Calculated properties

crystal, space group, method, result, measured
cubic antiperovskite Ca3NBi, -, DFT-PBEsol, volume 23 Å3/atom, volume 23.36 Å³/atom (diffraction)
cubic MgSO3, P-43m, DFT-PBE, mass density 1.32 g cm⁻³; formation energy with respect to competing phases 63 meV atom⁻¹; atomization energy per atom 4.62 eV per atom, -
tetragonal InScLuN3, I4mm, DFT-PBEsol, "lowest optical-branch frequency at the BZ center (negative for an imaginary mode) 102.4 cm^-1; average κ_L at 300 K 11.25 W/m-K; 300 K lattice thermal conductivity (LTC) transverse to the c axis 13.44 W/m-K; c-axis component of the lattice thermal conductivity tensor at 300 K 6.878 W/m-K; isotopically pure lattice thermal conductivity κ_pure at 300 K, averaged over x, y and z 11.26 W/m-K", -
rhombohedral Ti6AlC2H, R3m, DFT (r2SCAN), volume 13 Å3/atom, -
cubic BiK6H2I, Fm-3m, hybrid DFT (HSE06), calculated E_g^dir 1.99 eV, -
monoclinic Ca2LiGeN3, C2/c, DFT (r2SCAN), volume 13 Å3/atom, -
cubic InAuZr6, Fm-3m, DFT (r2SCAN), net magnetization 0.0 μB/atom, -
B1 NaCl, -, PET-OMAD-S (machine-learned potential), volume 22 Å3/atom, "volume 21.99 Å³/atom (293 K, diffraction)"